r2SCAN+U run on Ni2GaO4 in Fd-3m finished: rms displacement along one axis at 0 K (Ni) = 0.036 Å, rms displacement along one axis at 0 K (Ga) = 0.036 Å, rms displacement along one axis at 0 K (O) = 0.056 Å
PBEsol+DMFT at 600 K with a fixed double counting run on CuAl2-type Mo2B finished: magnetic ions' share of the states at the poorer edge of the gap by DMFT, taken as 0 if there is no gap or a wide band sets it = 0.00 %
r²SCAN run on NiAuZn2 in P4/mmm finished: nearest neighbours (Ni–Zn) = 2.49 Å, nearest neighbours (Au–Zn) = 2.73 Å
r2SCAN+D3(BJ) run on C2H6Cu in P21/c finished: density = 2.252 g/cm³, mean distance to the nearest neighbour = 1.189 Å, lattice constant a = 6.216 Å, lattice constant b = 6.208 Å, lattice constant c = 8.297 Å, β of the conventional cell = 120.4 °
HSE run on RbLiGd2S4 in Cmcm finished: calculated band gap = 2.8 eV
r2SCAN+rVV10 with independent particles and HSE06's gap, where absorption reaches 1 per μm run on CuGeAsS in Pca21 (remark: by direct transitions alone, 0.31 eV above the indirect gap) finished: photon energy at which absorption reaches 1 per μm = 1.31 eV
r²SCAN run on ScRhPtCu in F-43m finished: absorption of a small sphere in water (400 to 700 nm) = 16 μm²/μm³, absorption of a small sphere in water (700 to 1350 nm) = 4.1 μm²/μm³
GGA-PBEsol run on Ir4PdAuZn6 in I4/mmm, +2% strain applied along the [001] axis finished: density of states within about 0.4 eV of the Fermi level = 0.498 states/eV per atom, energy relative to the unstrained cell = 2.072 meV/atom, uniaxial stress, positive in tension = 2.220 GPa
r2SCAN+rVV10 run on K3BrCl2 in P-3m1 finished: quadrupole coupling size (Cl) = 0.602 MHz, highest NQR line (Cl) = 0.301 MHz
r2SCAN+rVV10 run on monolayer GeSe on Rh(100) (remark: the sheet didn't stay whole) finished: unrelaxed work of separation = 3.413 J/m², work function of the contact = 5.200 eV, change of vacuum level on adding the sheet = -1.151 eV
r2SCAN with the gap of G0W0 from r2SCAN, with independent particles run on B22P3S4 in R-3m, gap: G0W0 finished: highest principal long-wave refractive index = 2.52, energy of the single oscillator that stands for its dispersion = 8.2 eV
GGA-PBE run on Mg3Sb2 in P-3m1 finished: volume = 27 Å³ per atom [measured: volume 26.18 Å³/atom (diffraction)]
r²SCAN run on Sc2IrPt in P4/mmm finished: permittivity at 633 nm (ε1) = -7.1, permittivity at 633 nm (ε2) = 9.7
r²SCAN run on Nb4GaSnC2 in P-6m2 finished: plasma frequency = 4.80 eV, rms Fermi velocity = 5.39 ×10⁵ m/s, resistivity times mean free path = 12.7 ×10⁻¹⁶ Ω m², lowest plasma frequency = 2.55 eV, highest plasma frequency = 5.59 eV, resistivity times mean free path along best axis = 9.47 ×10⁻¹⁶ Ω m²
DD-r2SCANH with spin-orbit coupling run on Mg2InPN4 in Pmn21 finished: excess of the least direct gap over the band gap by DD-r2SCANH = 0.03 eV
r2SCANh run on Zn2V2O7 in P-1, non-spin-polarized finished: energy of formation = -2.3 eV per atom
r²SCAN run on BaTa6O16 in Amm2 finished: nearest neighbours (Ta–O) = 1.88 Å, nearest neighbours (Ba–O) = 2.68 Å
r2SCAN+rVV10 run on layered LiNbO2(0001)/cubic MgAl2O4(111) junction finished: work of separation = 3.52 J/m², shortest distance across = 1.73 Å, interface dipole = -0.65 eV
HSE run on Pt2ZnSi2 in C2/m finished: energy of formation = -0.6 eV per atom
r²SCAN run on GdYCu2O2Te2 in P4mm finished: net moment = 0.0 μB per atom
r2SCAN with HSE06 band edges run on Ba2LaAg5S6 in C2/m, substitutional Mn on the La site finished: zero phonon line (electron capture at charge 0) = 1.86 eV
r²SCAN run on Ti8SiGeC4S2 in Imm2 finished: lattice constant a = 3.134 Å, lattice constant b = 24.09 Å, lattice constant c = 5.438 Å, density = 4.820 g/cm³, mean distance to the nearest neighbour = 2.254 Å, shortest distance from Ti to its first shell of neighbours = 2.129 Å
Boltzmann equation in r2SCAN+rVV10 run on AgCdAlTe3 in I-42d, temperature: 300 finished: mean lattice thermal conductivity in r2SCAN with dispersion forces at 300 K = 1.6 W/(m K), lattice thermal conductivity in its worst direction at 300 K by the Boltzmann equation in r2SCAN = 1.40 W/(m K), ratio of the best direction's lattice thermal conductivity to the worst's at 300 K by the Boltzmann equation in r2SCAN = 1.18, mean width of the phonons, as a share of their frequency, at 300 K by the Boltzmann equation in r2SCAN = 2.86 %, share of the lattice thermal conductivity that is tunnelling between modes at 300 K by the Boltzmann equation in r2SCAN = 8.38 %
LDA run on TiSiP in P4/nmm finished: energy of formation = -0.8 eV per atom
r²SCAN run on In4PbBi3 in I4/mcm finished: volume = 30 Å³ per atom
r2SCAN+rVV10 run on PtI2Cl2 in Cmmm finished: calculated band gap = 0.5 eV
r2SCAN+rVV10 with HSE06 band edges run on tetragonal MgF2(100)/SnSe(100) [Pnma] heterostructure finished: valence offset (film less substrate) = -6.94 eV, conduction offset (film less substrate) = 1.71 eV
GGA-PBEsol run on Ag2HgSnSe4 in Pmn21, substitutional Si on the Sn site, 1 out of 4 finished: calculated gap between filled and empty levels = 0.000 eV
r²SCAN run on Li2EuPb in Fm-3m finished: nearest neighbours (Li–Eu) = 3.08 Å, nearest neighbours (Li–Pb) = 3.08 Å
r2SCAN+rVV10 shifted to the HSE06 gap run on LaAu3(CN)6·3H2O in P63/mcm finished: refractive index at 589 nm (across c) = 2.35, refractive index at 589 nm (along c) = 2.13
r²SCAN run on Ni8Pt in I4/mmm finished: states at the Fermi level = 1.19 per eV per atom
r²SCAN run on Ni7GeP2 in I4/mmm finished: unscreened plasma energy of free electrons = 4.21 eV, least unscreened plasma energy over polarisations = 3.00 eV, lowest plasmon = 20.66 eV, plasmonic quality −ε1/ε2 at 633 nm = 0.36, sunlight absorbed by an opaque piece = 39 %, daylight through a 10 nm film = 28 %